The ionization potential of chlorine (Cl) is 12.97 eV.

For argon (Ar), the ionization potential is 15.76 eV.

The ionization potential of potassium (K) is 4.34 eV.

The ionization potential of calcium (Ca) is 6.11 eV.

The element scandium (Sc) has an ionization potential of 6.56 eV.

In the gas phase, titanium (Ti) has an ionization potential of 6.83 eV as a free atom.